Simulation summary

* Al4Co2Pt (No. 160), R3m order with 75% unlike pairs: PET-OMat-S (machine-learned potential) volume per atom 13.9 Å3/atom
* Re7V2 (No. 164), -1.6% biaxial strain in the (0001) plane: r2SCAN volume per atom 14.1 Å3/atom
* Pt2S3Te3Zr (No. 156): rev-vdW-DF2 volume per atom 23.2 Å3/atom
* CMoV (No. 156), 1 + 1 superlattice: PBEsol volume per atom 11.5 Å3/atom
* cesium pentatitanate (No. 12): r2SCAN volume per atom 15.7 Å3/atom
* C6H18SSi2 (No. 15), at 4 GPa: rVV10 volume per atom 7.9 Å3/atom [measured: C6H18SSi2 (C2/c) at ambient pressure: volume = 10.43 Å³/atom (100 K, diffraction)]
* C30H22Br8Cd2N4O12 (No. 2): r2SCAN+rVV10 volume per atom 12.1 Å3/atom
* CsBaCO3F (P-6m2): PBEsol volume per atom 19.3 Å3/atom
* Mg6Pt3Sn (No. 123): r2SCAN volume per atom 17.9 Å3/atom
* C3N3Ta2V4 (No. 156): MACE-MPA-0 (machine-learned potential) volume per atom 9.6 Å3/atom
* Cu3F12Li4Na (No. 204): r2SCAN volume per atom 9.9 Å3/atom
* CuReO4 (I41cd): r2SCAN volume per atom 14.9 Å3/atom
* CSnTa2 (No. 166): HSE06 volume per atom 15.8 Å3/atom
* LiY2Ag (P4/mmm): PET-MAD-S 1.6 (machine-learned potential) volume per atom 24.6 Å3/atom
* Ca2RuNbO6 (P21/m): r2SCAN volume per atom 11.8 Å3/atom
* CrNa2O4Rb (No. 121): r2SCAN+U volume per atom 15.5 Å3/atom
* Au3BiIn (No. 156), +1% biaxial strain in the (0001) plane: PET-OMat-S (machine-learned potential) volume per atom 24.0 Å3/atom
* Ca2FN2 (No. 15), +1% biaxial strain in the (001) plane: HSE06 volume per atom 15.0 Å3/atom
* Cu2OF2 (Fddd): r2SCAN+U volume per atom 14.5 Å3/atom
* strontium pyroantimonate (No. 74): HSE06 volume per atom 13.6 Å3/atom
* Cd2GeP4Si (No. 82): r2SCAN volume per atom 21.8 Å3/atom
* rhombohedral BiAlO3 (R3c): r2SCAN volume per atom 11.1 Å3/atom
* CoPd3 (No. 139): PBEsol volume per atom 13.7 Å3/atom
* IrNiO4 (No. 109): r2SCAN volume per atom 9.9 Å3/atom
* AgFe2Pd3 (No. 123): PBEsol volume per atom 14.0 Å3/atom
* alpha-NiS (P63/mmc): HSEsol volume per atom 12.6 Å3/atom [measured: volume = 13.60 Å³/atom (diffraction)]
* F5PtTl2 (No. 71): r2SCAN volume per atom 18.4 Å3/atom
* Ba2Ca2Rh (No. 12): r2SCAN+rVV10 volume per atom 42.2 Å3/atom
* S3Sb4 (No. 166), -1% biaxial strain in the (0001) plane: LDA (remark: doubtful: it relaxed to a cell whose proportions differ from the given one's by over 8%) volume per atom 24.7 Å3/atom
* Al8Ga3 (No. 12): r2SCAN volume per atom 16.2 Å3/atom
* InMg3Zn2 (No. 123): PBEsol volume per atom 19.1 Å3/atom
* Ge4S3Se3Te2 (P3m1): r2SCAN+rVV10 volume per atom 23.0 Å3/atom